Calculated properties

Task: estimate the PW91 result for TaWMoAs3 (space group P3m1).
Answer: density of states within about 0.2 eV of the Fermi level 0.522 states/eV per atom

Task: estimate the PBEsol result for hexagonal MgB2.
Answer: density of states within about 0.2 eV of the Fermi level 0.232 states/eV per atom, mean Fermi velocity 8.490 10⁵ m/s, Drude plasma energy (mean over directions) 7.116 eV, Drude plasma energy (in the basal plane) 7.241 eV, Drude plasma energy (along c) 6.859 eV and resistivity times mean free path, ρλ (mean over directions) 8.969 10⁻¹⁶ Ω m²
When MgB2 (P6/mmm) is measured, the plasma energy is 6.3 eV (in the basal plane, 295 K, ellipsometry and reflectivity) and the plasma energy is 6.3 eV (roughly, along c, from the spectral weight below 1.7 eV, at room temperature, by ellipsometry and reflectivity, on a single crystal).